Computed values

full-Heusler LuPd2Sn by PBEsol => EPC constant λ 0.781, conduction-electron mean free path at 300 K 3.975 nm [observed: electron–phonon coupling constant 0.58 (polycrystal, by McMillan's formula, inverted McMillan formula from Tc and the Debye temperature)]